Calculated properties

W₂RuIr [Pmma, #51]
functional: r²SCAN
cell volume per atom: 14.8 Å3/atom

rock-salt PbTe [Fm-3m]
functional: rev-vdW-DF2
cell volume per atom: 34.6 Å3/atom
experiment: volume = 33.36 Å³/atom (120 K, diffraction)

RbCsI₂O₆ [Pm, #6]
functional: MACE-MPA-0 (machine-learned potential)
cell volume per atom: 21.1 Å3/atom

PbZr₃O₈ [I-42m, #121]
functional: r²SCAN
cell volume per atom: 11.7 Å3/atom